First-principles data

orthorhombic LaIr₂Al₁₀ [Cmcm] by r²SCAN → Al 3p electron count per atom (filled states) 2.1, mean energy of the filled aluminum 3p states measured from the Fermi level -4.51 eV
monoclinic SrPb₂MnCl₈ [P2/m] by r2SCAN+U+rVV10 → mh at 11° to the (001) plane normal 1.4 m₀, valence-band hole effective mass at an angle of 11° to a 2.6 m₀, hole effective mass along the b axis 4.1 m₀
tetragonal SmIr₂Ge₂ [P4/nmm], neutral V_Sm, Sm-rich conditions by r²SCAN → unrelaxed E_form 4.74 eV, ΔM_tot (excluding 4f moments) 0.0 μ_B
tetragonal MgZrN₂ [I4₁/amd], Nᵢ by r2SCAN with HSE06 band edges (remark: further charges may be stable) → no-phonon line energy for hole trapping by the defect in charge state 0 0.81 eV, reorganization energy for hole capture by the q = 0 defect 0.59 eV, average phonon energy for hole capture in charge state 0 69 meV, lower limit of the Huang-Rhys parameter for hole capture at q = 0 8.6, classical barrier for nonradiative hole capture in charge state 0 0.02 eV
LaSnGe [Cmcm] by r²SCAN → absorption cross section per particle volume (C_abs/V) for a small sphere immersed in water, 400 to 700 nm 16 μm²/μm³, absorption cross section per particle volume (C_abs/V) for a small sphere immersed in water, 700 to 1350 nm 5.6 μm²/μm³
rhombohedral Au₂GeBi [R3̄m] by r²SCAN → Au 5d electron count per atom (filled states) 9.6, mean energy of the filled gold 5d states measured from the Fermi level -4.86 eV, Ge 4s electron count per atom (filled states) 1.7, mean energy of the filled germanium 4s states measured from the Fermi level -8.38 eV, Ge 4p electron count per atom (filled states) 2.8, mean energy of the filled germanium 4p states measured from the Fermi level -3.67 eV
SrHfO₃ (010) [Pnma]/BaSrTi₂O₆ (110) [I4mm] [perovskite (100)] heterointerface by r2SCAN+rVV10 with HSE06 band edges → VBM of SrHfO₃ relative to BaSrTi₂O₆ -0.410 eV, CBM of SrHfO₃ relative to BaSrTi₂O₆ 2.03 eV
monoclinic In₃AlN₃As [Pm] by HSE → cell volume per atom 17.7 Å³/atom
monoclinic Sc₈WN₁₀ [C2/m] by r²SCAN → density 5.14 g cm⁻³, atomisation energy per atom 6.49 eV atom⁻¹
AgGa4Bi [C2/m] by r²SCAN → L* value 89, colour parameter a* 0.00, b* 0.00, metric chroma C*ab 0.00
monoclinic Al₂S₃ [C2/m] by r2SCAN shifted to the HSE06 gap → refractive index in the long-wavelength limit 2.34, clamped-ion dielectric permittivity ε(∞) 5.48, index of refraction at 589 nm 2.43, birefringence in the long-wavelength limit 0.016, double refraction for 589 nm light 0.025, direct-transition absorption onset at α = 1 × 10⁴ cm⁻¹ 3.72 eV
rhombohedral Ho₂Fe₁₇C₃ [R3̄m] by r²SCAN → nearest-neighbour Fe–C distance 1.88 angstrom, shortest Fe–Fe bond length 2.42 angstrom, nearest-neighbour Ho–C distance 2.51 angstrom
hexagonal URu₃B₂ [P6/mmm] by r²SCAN → 11 component of the elastic stiffness tensor in Voigt notation 464 GPa, 12 component of the elastic stiffness tensor in Voigt notation 151 GPa, 13 component of the elastic stiffness tensor in Voigt notation 141 GPa, 33 component of the elastic stiffness tensor in Voigt notation 470 GPa, 44 component of the elastic stiffness tensor in Voigt notation 123 GPa
triclinic C₃H₆LiO₇P [P1̄] by r2SCAN+rVV10 → root-mean-square displacement of Li along one axis at 0 K 0.085 angstrom, root-mean-square displacement of H along one axis at 0 K 0.138 angstrom, root-mean-square displacement of C along one axis at 0 K 0.066 angstrom, root-mean-square displacement of P along one axis at 0 K 0.048 angstrom, root-mean-square displacement of O along one axis at 0 K 0.071 angstrom
Ta4Mo [R-3m], +1.5% uniaxial strain along [11-20] by SevenNet-l3i5 (machine-learned potential) → lowest zone-center optical phonon frequency (negative if imaginary) 92.40 1/cm
triclinic Y₃BiO₇ [P1̄] by r²SCAN → Frohlich constant for electrons 2.31, electron-polaron binding energy Eb 143 meV, polaron effective mass m*p (electron) 1.3 m₀, effective LO phonon energy ħω_LO 60 meV
rhombohedral HgP₂ [R3m] by r2SCAN+rVV10 → theoretical minimum direct band gap 0.939 eV
monoclinic In₇Bi₅ [Cm] by r2SCAN+rVV10 → total DOS at the Fermi energy calculated with SOC 0.43 per eV per atom
monoclinic Al₂NP [Cm], ε_[100] = -1%, uniaxial by TM → E_strained − E_unstrained 0.986 meV/atom, tension-positive uniaxial stress -2.118 GPa
orthorhombic Ba₃Cu₃Sc₃InO₁₂ [I222] by r2SCAN shifted to the HSE06 gap → direct-transition absorption onset at α = 1 × 10⁴ cm⁻¹ 3.88 eV, theoretical onset energy in excess of the band gap Eg 0.85 eV, direct-transition absorption onset at α = 10 × 10⁴ cm⁻¹ 3.96 eV, α_dir(589 nm) 0.00 per μm, ideal solar cell efficiency for a 0.5 μm thick absorber with direct absorption only 0.1 %
orthorhombic Mg₆Pd₅Cu [Immm] by r²SCAN → ε2^inter(3 eV) 7.4, ε2^inter(5 eV) 3.5
tetragonal BaGeAs₂ [I4̄2d], at 300 kelvin by r2SCAN+rVV10 → phonon thermal conductivity (κph) 0.82 W/m·K, monoisotopic lattice thermal conductivity 0.82 W/m·K, phonon thermal conductivity κph in grains of size 100 nm 0.69 W/m·K, lattice contribution to the thermal diffusivity 0.58 mm²/s, isochoric heat capacity per unit volume 1.42 MJ/(m³ K), anharmonic phonon linewidth as a percentage of phonon frequency (weighted by heat capacity) 4.0
monoclinic Pb₃Zn₂Se₅ [C2/m] by GGA-PBEsol → lowest zone-center optical phonon frequency (negative if imaginary) 20.23 1/cm
orthorhombic Ba₂PdO₃ [Immm], (110) surface plane, terminated by a half layer of O over Ba₂PdO₂ by r²SCAN → work function φ 3.50 eV
Mg6SeS5 [C2/m], N on Se's site, in the growth that favours it most by r2SCAN with HSE06 band edges (remark: further charges may be stable) → formation energy (EF = Eg/2) 1.09 eV
C16H20Co3N14O12 [P-1] by r2SCAN+rVV10 → mean-field estimate of the ordering temperature 64 K, ΘCW 64 K, energy span of the magnon dispersion 22 meV
Sc₂C (0001) [P3̄m1] grown on BAs (111)B [F4̄3m] by r2SCAN+rVV10 → shortest distance across the interface 1.52 angstrom, interfacial dipole energy -0.393 eV
orthorhombic Eu₃Ga₈ [Immm] by r²SCAN → resistivity–mean free path product along the worst axis 53.9 ×10⁻¹⁶ Ω m², transport spin polarization -24 %
rhombohedral Ca₂Y₂O₅ [R3̄m] by r2SCAN+rVV10 → density 4.54 g cm⁻³, decomposition energy (negative if stable) 54 meV/atom, atomisation energy per atom 6.62 eV atom⁻¹
orthorhombic Nd₂Cr₃O₁₂ [Pba2] by r2SCAN+U → density 3.84 g cm⁻³, decomposition energy (negative if stable) -81 meV/atom
YHfNi [P4/nmm] by r²SCAN → (ρλ)_c 15.43 10⁻¹⁶ Ω m²
monoclinic CuTaO₃ [C2/m] by SCAN+rVV10 → theoretical largest spacing between adjacent energy levels near the Fermi level 1.847 eV, theoretical energy separation between the highest filled and lowest empty states 1.847 eV [expt.: CuTaO3 (R-3c): band gap = 2.23 eV (powder, diffuse reflectance)]